Computed values

Task: estimate the PBEsol result for niobium tungsten silicide (Nb2WSi6) (space group C222, orthorhombic) (lattice fixed to that of V2WSi6).
Answer: minimum optical phonon frequency ω_min at the Γ point (imaginary modes negative) 151.2 cm^-1

Task: estimate the PET-OMAD-S+D3(BJ) (machine-learned potential) result for CdGaAsS (space group R3m, rhombohedral).
Answer: minimum optical phonon frequency ω_min at the Γ point (imaginary modes negative) 44.17 cm^-1

Task: estimate the PBEsol result for WZrTa2Ge2 (space group I4mm) (on the lattice of HfZrTa2Ge2).
Answer: minimum optical phonon frequency ω_min at the Γ point (imaginary modes negative) 67.12 cm^-1

Q: What does GFN1-xTB (tight binding) give for CSi3 (space group P-6m2, hexagonal)?
A: The minimum optical phonon frequency ω_min at the Γ point (imaginary modes negative) is 86.21 cm^-1.

Q: What does EAM (force field) give for the Mg-Pt-Ag compound MgPt5Ag2 (space group I4/mmm, tetragonal)?
A: The minimum optical phonon frequency ω_min at the Γ point (imaginary modes negative) is 66.15 cm^-1.

Q: What does PBEsol give for the Zr-Mg-Ga compound ZrMg2Ga (space group I4/mmm, tetragonal) (lattice fixed to that of ZrIn2Ga)?
A: The minimum optical phonon frequency ω_min at the Γ point (imaginary modes negative) is 109.5 cm^-1.

Task: estimate the PBEsol result for sodium gold sulfide (NaAuS3) (space group C2/c, monoclinic).
Answer: minimum optical phonon frequency ω_min at the Γ point (imaginary modes negative) -27.45 cm^-1, average ε∞ 6.640 and zero-frequency electronic refractive index (directional average) 2.577

Q: What does PET-MAD-S 1.6 (machine-learned potential) give for Cd3Zn2STe4 (space group Cm)?
A: The minimum optical phonon frequency ω_min at the Γ point (imaginary modes negative) is 31.00 cm^-1.

Task: estimate the rVV10 result for 1T-vanadium(IV) selenide (-1.6% biaxial strain parallel to (0001)).
Answer: minimum optical phonon frequency ω_min at the Γ point (imaginary modes negative) 137.3 cm^-1

Q: What does EAM (force field) give for MoPt2-type WPt2?
A: The minimum optical phonon frequency ω_min at the Γ point (imaginary modes negative) is 64.50 cm^-1.

Q: What does r2SCAN give for hafnon (hafnium(IV) silicate) (+3% [110]/[001] shear strain)?
A: The minimum optical phonon frequency ω_min at the Γ point (imaginary modes negative) is 145.4 cm^-1, the directionally averaged lattice thermal conductivity κL at 300 K is 18.74 W/m·K, the κ_lat ⊥ c at 300 K is 18.15 W/m·K, the lattice thermal conductivity parallel to c (300 K) is 19.93 W/m·K and the mean phonon thermal conductivity κph at 300 K, excluding phonon-isotope scattering is 18.86 W/m·K.
Experimentally, unstrained HfSiO4 (I41/amd) has a thermal conductivity of 13.3 W/(m K) (polycrystal, 97.6% dense, 303 K, laser flash and hot disk) and a thermal conductivity of 11 W/(m K) (polycrystal, 295 K).

Q: What does BEEF-vdW give for AcSCl (space group F-43m, cubic) (-1% biaxial strain parallel to (111))?
A: The minimum optical phonon frequency ω_min at the Γ point (imaginary modes negative) is 142.0 cm^-1.

Q: What does SevenNet-l3i5 (machine-learned potential) give for tungsten ruthenium silicide (WRu3Si4) (space group R3, rhombohedral)?
A: The minimum optical phonon frequency ω_min at the Γ point (imaginary modes negative) is 104.5 cm^-1.

Q: What does PBEsol give for PbGe2Si5 (space group Cm, monoclinic) (lattice fixed to that of Sn2PbSi5)?
A: The minimum optical phonon frequency ω_min at the Γ point (imaginary modes negative) is 53.69 cm^-1.

Task: estimate the PBEsol result for Ba2HfTiRh2As4 (space group C222, orthorhombic).
Answer: minimum optical phonon frequency ω_min at the Γ point (imaginary modes negative) 71.85 cm^-1

Q: What does SevenNet-0 (machine-learned potential) give for zirconium copper gallium carbide (Zr4CuGaC2) (space group P-6m2, hexagonal)?
A: The minimum optical phonon frequency ω_min at the Γ point (imaginary modes negative) is 49.07 cm^-1.

Q: What does PET-OMat-S (machine-learned potential) give for HfV3B8 (space group P6/mmm)?
A: The minimum optical phonon frequency ω_min at the Γ point (imaginary modes negative) is 123.9 cm^-1.

Q: What does PBEsol give for Li4Zn3 (space group R-3m) (started as C2/m)?
A: The minimum optical phonon frequency ω_min at the Γ point (imaginary modes negative) is 97.74 cm^-1.

Q: What does PBEsol give for Hf2RuPdP2 (space group P-4m2)?
A: The minimum optical phonon frequency ω_min at the Γ point (imaginary modes negative) is 103.5 cm^-1.

Q: What does rVV10 give for VSn2Se4Te2 (space group C2/m) (on the lattice of VPt2Se4Te2)?
A: The minimum optical phonon frequency ω_min at the Γ point (imaginary modes negative) is 12.48 cm^-1.

Task: estimate the PBEsol result for Hf3Rh2Cu (space group P4/mmm).
Answer: minimum optical phonon frequency ω_min at the Γ point (imaginary modes negative) 60.13 cm^-1

Q: What does PBEsol give for Al7P2As3Sb2 (space group R3m) (-1.5% biaxial strain in the (10-10) plane)?
A: The minimum optical phonon frequency ω_min at the Γ point (imaginary modes negative) is 32.89 cm^-1.

Task: estimate the PET-OMAD-S (machine-learned potential) result for CrB-type vanadium monoboride (space group Cmcm, orthorhombic).
Answer: minimum optical phonon frequency ω_min at the Γ point (imaginary modes negative) 284.8 cm^-1

Q: What does r2SCAN give for Al3PAsSb (space group Cm, monoclinic) (+2.25% [010]/[001] shear strain)?
A: The minimum optical phonon frequency ω_min at the Γ point (imaginary modes negative) is 55.11 cm^-1.

Q: What does r2SCAN give for potassium rubidium gold antimonide (K3RbAu2Sb2) (space group Pm, monoclinic)?
A: The minimum optical phonon frequency ω_min at the Γ point (imaginary modes negative) is 33.92 cm^-1.

Task: estimate the r2SCAN+D3(BJ)-ATM result for RbCa2O6At (space group R-3, rhombohedral) (lattice fixed to that of RbSr2O6At).
Answer: minimum optical phonon frequency ω_min at the Γ point (imaginary modes negative) 56.71 cm^-1, average ε∞ 3.313 and zero-frequency electronic refractive index (directional average) 1.820

Task: estimate the r2SCAN+D3(BJ) result for GaSCl (space group P21/m).
Answer: minimum optical phonon frequency ω_min at the Γ point (imaginary modes negative) 71.43 cm^-1

Q: What does r2SCAN give for barium lanthanum tantalum oxide (Ba2LaTaO6) (space group R-3, rhombohedral) (-2% biaxial strain parallel to (0001))?
A: The minimum optical phonon frequency ω_min at the Γ point (imaginary modes negative) is -58.48 cm^-1, the average ε∞ is 4.316, the zero-frequency electronic refractive index (directional average) is 2.077 and the extraordinary minus ordinary refractive index is -0.020.

Q: What does PBEsol give for NiAs-type baria (space group P6_3/mmc, hexagonal) (-2% biaxial strain parallel to (11-20))?
A: The minimum optical phonon frequency ω_min at the Γ point (imaginary modes negative) is 85.43 cm^-1.

Task: estimate the MACE-MPA-0 (machine-learned potential) result for Cd4SiGeO8 (space group F-43m, cubic).
Answer: minimum optical phonon frequency ω_min at the Γ point (imaginary modes negative) 54.86 cm^-1

Q: What does PET-OMat-S (machine-learned potential) give for Mg3Cd3S4Se2 (space group P4mm, tetragonal)?
A: The minimum optical phonon frequency ω_min at the Γ point (imaginary modes negative) is 37.77 cm^-1.

Task: estimate the r2SCAN result for yttrium lutetium aluminum oxide (Y2LuAlO) (space group P4/mmm, tetragonal) (under 5 GPa pressure).
Answer: minimum optical phonon frequency ω_min at the Γ point (imaginary modes negative) 124.5 cm^-1